Reported measurements

compound, source, unit cell volume
"SrI2 (Pnma, Z = 4, diffraction)", measured, "508.5 Å³, or 42.38 Å³ per atom"
"B3H9C2N4Cl2 (P-1, Z = 4, 173 K, diffraction)", measured, "905.6 Å³, or 11.32 Å³ per atom"
"KCl (sylvite, Fm-3m, 8 atoms per cell)", measured, "249.2 Å³, or 31.15 Å³ per atom"
"K2HS2NO6 (C2/c, 48 atoms per cell, diffraction)", measured, "665 Å³, or 13.85 Å³ per atom"
"SrCaSn (Pnma, Z = 4, single crystal, single-crystal X-ray diffraction)", measured, "421.5 Å³, or 35.12 Å³ per atom"
"CuCr2Se4 (Fd-3m, 56 atoms per cell)", measured, "1104 Å³, or 19.71 Å³ per atom"
"CsCeF5 (P21/c, Z = 8, 295 K, diffraction)", measured, "968.4 Å³, or 17.29 Å³ per atom"
"Na3P (Na3As type, P63/mmc, Z = 2)", measured, "188.9 Å³, or 23.62 Å³ per atom"
"Fe3O4 (spinel, Fd-3m, Z = 8, coexisting with wustite, quenched from 1000 C)", measured, "591.9 Å³, or 10.57 Å³ per atom"
"Sr(PdGe)2 (I4/mmm, 10 atoms per cell, powder XRD)", measured, "197.4 Å³, or 19.74 Å³ per atom"
"Pd3Bi2S2 (I213, Z = 4, 293 K, X-ray powder diffraction)", measured, "572.4 Å³, or 20.44 Å³ per atom"
"Li3Bi (cubic BiF3 type, Fm-3m, Z = 4)", measured, "303.6 Å³, or 18.97 Å³ per atom"
"Sb3Br2F16 (C2/c, 84 atoms per cell, diffraction)", measured, "1497 Å³, or 17.82 Å³ per atom"
"MoB2 (R-3m, hexagonal axes, 18 atoms per cell, powder XRD)", measured, "164.5 Å³, or 9.14 Å³ per atom"
"CaH6C5O4 (R-3, hexagonal axes, 288 atoms per cell, 293 K, diffraction)", measured, "3192 Å³, or 11.08 Å³ per atom"
"LiMgSb (MgAgAs type, F-43m, Z = 4)", measured, "290.1 Å³, or 24.18 Å³ per atom"
"TiS (high-temperature form, NiAs superlattice, R-3m, hexagonal axes, 18 atoms per cell)", measured, "266.9 Å³, or 14.83 Å³ per atom"
"Mg2Ni (P6222, 18 atoms per cell)", measured, "311 Å³, or 17.28 Å³ per atom"
"CeAuPb (CaIn2 type, P63/mmc, 6 atoms per cell, X-ray powder diffraction)", measured, "154.5 Å³, or 25.76 Å³ per atom"
"Ag2TeS3 (Cc, Z = 4, diffraction)", measured, "549.5 Å³, or 22.90 Å³ per atom"
"UOS (PbFCl type, P4/nmm, Z = 2)", measured, "98.86 Å³, or 16.48 Å³ per atom"
"Cu2ZnSnS4 (kesterite, I-4, Z = 2, 298 K, powder XRD)", measured, "319.9 Å³, or 20.00 Å³ per atom"
"Ba2LuPaO6 (Fm-3m, 40 atoms per cell, X-ray powder camera)", measured, "650.8 Å³, or 16.27 Å³ per atom"
"CuSe (hexagonal, P63/mmc, 12 atoms per cell)", measured, "232 Å³, or 19.34 Å³ per atom"
"TiO2 (rutile, P42/mnm, 6 atoms per cell, powder, XRD Rietveld)", measured, "62.23 Å³, or 10.37 Å³ per atom"
"Er2Ti2O7 (cubic pyrochlore, Fd-3m, 88 atoms per cell, powder, 300 K, diffraction)", measured, "1022 Å³, or 11.61 Å³ per atom"
"Ti (Im-3m, 2 atoms per cell, 298 K, diffraction)", measured, "35.35 Å³, or 17.68 Å³ per atom"
"Rb2In2Sb3 (P21/c, 56 atoms per cell, 293 K, diffraction)", measured, "2044 Å³, or 36.50 Å³ per atom"
"AlSc (CsCl type, Pm-3m, 2 atoms per cell, 298 K)", measured, "41.06 Å³, or 20.53 Å³ per atom"
"GeBi2O5 (Cmc21, Z = 4, diffraction)", measured, "462.7 Å³, or 14.46 Å³ per atom"
"LaFe2AsN (Cmcm, 20 atoms per cell, 300 K, powder X-ray diffraction)", measured, "303.5 Å³, or 15.17 Å³ per atom"
"K2SiF6 (K2PtCl6 type, Fm-3m, Z = 4)", measured, "545.3 Å³, or 15.15 Å³ per atom"